| Compound | Space group | Case | Method | Remark | Result | measured |
|---|---|---|---|---|---|---|
| ordered ZnS₀.₅Se₀.₅ | P-4m2, tetragonal | - | PBEsol | - | Hill-averaged shear modulus GH 31.32 GPa; E_VRH 82.10 GPa; elastic stiffness c11 122.9 GPa; elastic stiffness c12 34.91 GPa; elastic stiffness c13 59.44 GPa | - |
| CuGe₂Nb | P4/nmm, tetragonal | - | r2SCAN | - | ρ 8.27 g cm⁻³; formation energy ΔEcp relative to the most competing phases -33 meV per atom; atomization energy per atom 4.80 eV per atom; N(EF) 0.26 per eV per atom | - |
| CrO(OH) | P212121 | - | r2SCAN+U+rVV10 | - | maximum local magnetic moment 2.42 μ_B; μ0M 0.00 T; energy change from FM to the most stable non-FM ordering -4.5 meV per magnetic atom | - |
| ordered Hf₀.₅Zr₀.₅S₁.₂₅Se₀.₇₅ | Cm, monoclinic | ultrathin sheet, 1L | PBE+D3(BJ) | - | cleaving energy 0.41 J/m^2 | - |
| CSiSnV | P3m1, trigonal | - | SevenNet-l3i5 (machine-learned potential) | - | lowest optical-branch frequency at the BZ center (negative for an imaginary mode) 63.03 1/cm | - |
| AlN | - | - | rSCAN | - | mean atomic volume 10.3 Å3/atom | volume 10.43 Å³/atom (diffraction) |
| ZnTe | F-43m | +1.5% biaxial strain in the (001) plane | r2SCAN | - | strain-induced change in total energy 2.636 meV per atom; ⟨σ∥⟩ (tension positive) 0.991 GPa | - |
| EuIrSb | I4₁md, tetragonal | - | r2SCAN | - | maximum local magnetic moment 6.77 μ_B; μ0M 0.00 T; magnitude of the spin polarization at the Fermi level 0.0 %; energy change from FM to the most stable non-FM ordering -2 meV per magnetic atom | - |
| F₆K₂Ni | Fm-3m, cubic | - | PBEsol | - | lowest optical-branch frequency at the BZ center (negative for an imaginary mode) 66.72 1/cm | - |
| Pb2MgF6 | P-3m1 | - | r2SCAN+rVV10 | - | net magnetic moment μ 0.00 Bohr magnetons per atom | - |
| Cl₂Zr | Fm-3m, cubic | - | r2SCAN | - | density of states N(E) averaged over approximately EF ± 0.2 eV 1.892 states/eV per atom; average Fermi velocity 1.384 10⁵ m/s; intraband plasma frequency ωp (isotropic average) 2.476 eV; direction-averaged ρλ 10.98 10⁻¹⁶ Ω m² | - |
| Be₃Cl₈CrHg | C2, monoclinic | - | r2SCAN+U | - | calculated VBM–CBM gap 1.66 eV | - |
| Mg₃O₁₄P₂Pb₃Te | P321, trigonal | - | G0W0 with the Bethe-Salpeter equation (from r2SCAN) | estimated for the indirect exciton, with the direct one at 5.41 eV | calculated optical energy gap from BSE on top of G0W0 5.20 eV | band gap 4.96 eV (trigonal) |
| LiNaSe | Pnma, orthorhombic | - | r2SCAN | - | formation enthalpy -1.36 eV per atom | - |
| O3-type CrNaO₂ | - | - | r2SCAN+rVV10 | - | ρ 4.44 g cm⁻³; formation energy ΔEcp relative to the most competing phases -151 meV per atom; atomization energy per atom 4.98 eV per atom | - |
| HgSiTe₄Tl₂ | I-42m, tetragonal | - | r2SCAN+rVV10 | - | ρ 7.58 g cm⁻³; formation energy ΔEcp relative to the most competing phases -19 meV per atom; atomization energy per atom 2.79 eV per atom | density 7.687 g/cm³ (tetragonal, X-ray density) |
| AlB₂Mn₂PtRh₄ | P2/m, monoclinic | - | r2SCAN | - | formation enthalpy -0.66 eV per atom | - |
| KLiPt₃ | P-6m2, hexagonal | - | PBE | - | formation enthalpy -0.12 eV per atom | - |
| w-BN | P63mc | - | PBE | - | elastic stiffness c33 1009 GPa; elastic stiffness c44 330.8 GPa; Poisson's ratio (Voigt–Reuss–Hill average) 0.117; empirical-model Hv 57.78 GPa; isotropic aggregate VP 15.98 km/s; aggregate shear-wave velocity VS 10.53 km/s | Knoop hardness 3400 kgf/mm² (wurtzite), longitudinal speed of sound 16000 m/s (wurtzite, orientational average, inelastic X-ray scattering), transverse speed of sound 11450 m/s (wurtzite, orientational average, inelastic X-ray scattering); BN (cubic, F-43m): Poisson's ratio 0.12 |
| Cu₃Ga/Ir(111) under −1% strain at 150 °C and 10000 Pa | - | - | PBE | - | lowest second-layer exchange energy 0.64 eV; activation energy for O + H 1.20 eV; log10 of the surface cleaning time in seconds 0.94 | - |
| La2CoFeO6 | C2/m | - | r2SCAN+U | - | ρ 6.82 g cm⁻³ | - |
| O3-CoNaO₂ | R-3m, rhombohedral | 7.5 GPa | PBEsol | - | a 2.856 Å; c 15.05 Å; ρ 5.335 g cm⁻³; average nearest-neighbor distance 1.997 Å; shortest center-to-vertex distance in the Co coordination polyhedron 1.908 Å; longest Co–X distance (X = first-shell neighbor) 1.908 Å | CoNaO2 (rhombohedral layered, R-3m) at ambient pressure: a = 2.888, c = 15.599 Å (300 K, hexagonal setting, powder XRD) |
| CdRbTe₃Y | Cmcm, orthorhombic | - | r2SCAN+rVV10 | - | G-modulus 14 GPa; Young's modulus 34 GPa | - |
| CsMoO₃ | P4mm, tetragonal | - | rev-vdW-DF2 | - | ρ 5.31 g cm⁻³; formation energy ΔEcp relative to the most competing phases 203 meV per atom; N(EF) 0.49 per eV per atom | - |